First-principles data

* K₈Ni₂W₃O₁₆ in C2: r2SCAN+U (remark: the magnetic order is undecided) magnetic moment 0.07 μB per atom
* ilmenite nickel titanate in R3̄: r2SCAN+U magnetic moment 0.00 μB per atom; vs experimental value: saturation moment per atom 0.446 μB (in a saturating field, 1.5 K, pulsed-field magnetisation)